Computed values

crystal; symmetry; case; functional; atomic volume [Å3/atom]; experiment
trichlorosulfonium hexachloroantimonate; C2/m; -; r²SCAN+rVV10; 28.4; -
Ca₂In₂O₅; Pnma; -; r²SCAN; 14.2; -
Mn5Si3-type Zr5Si3; P63/mcm; -; r²SCAN-L; 19.2; volume = 18.71 Å³/atom (diffraction)
CaPSY; R3m; -; PBEsol; 22.4; -
Pb₃S₄Sn; Cmmm; -; LDA; 24.1; -
SmAuIn; P-62m; -; r²SCAN; 23.6; volume = 23.16 Å³/atom (diffraction)
C10H6Br2AuI4N2; P-1; -; r²SCAN+D3(BJ); 18.2; -
Ca₃Mg₂₂ScY₃; R3m; -; r²SCAN; 25.8; -
ScTi5; P-62m; -; PET-OMAD-S (machine-learned potential); 17.7; -
In2Sc5TiAg4; I4/mmm; -; r²SCAN; 20.4; -
Al₃Ni₅; Cmmm; -; r²SCAN; 11.3; -
TbIr3B2; P6/mmm; -; r²SCAN; 13.4; -
C₇H₁₁NO₃S; Cc; -; r²SCAN+rVV10; 8.2; volume = 8.60 Å³/atom (150 K, diffraction)
Ni₂PtSe₄; Fd3̄m; -; r²SCAN; 18.6; -
CN₂VW₂; C2; at 10 GPa; r²SCAN; 9.5; -
lead scandium antimonate; R3; -; r²SCAN; 17.2; -
Cl₂CrF₄W; C2/m; -; PBEsol; 18.5; -
CoNi₂Zn; Cmmm; -; r²SCAN; 11.2; -
AlGaN₂Sc₆; Fm3̄m; -; LDA; 16.1; -
chalcopyrite silver indium ditelluride; -; at 2 GPa; PET-MAD-S 1.6 (machine-learned potential); 32.6; AgInTe2 (I-42d) at ambient pressure: volume = 33.02 Å³/atom (diffraction)
Na₂PdSe₂; Cmc2₁; -; HSE06+D3; 20.8; -
AgBa; Pm3̄m; -; r²SCAN; 34.0; AgBa (Pnma): volume = 35.86 Å³/atom (diffraction)
CFe₂RuZn; P4/mmm; uniaxial strain ε = +1.2% along [001]; MACE-MPA-0 (machine-learned potential); 11.8; -
Ag₅Au₇O₁₆Sb₄; P2; -; PBEsol; 14.4; -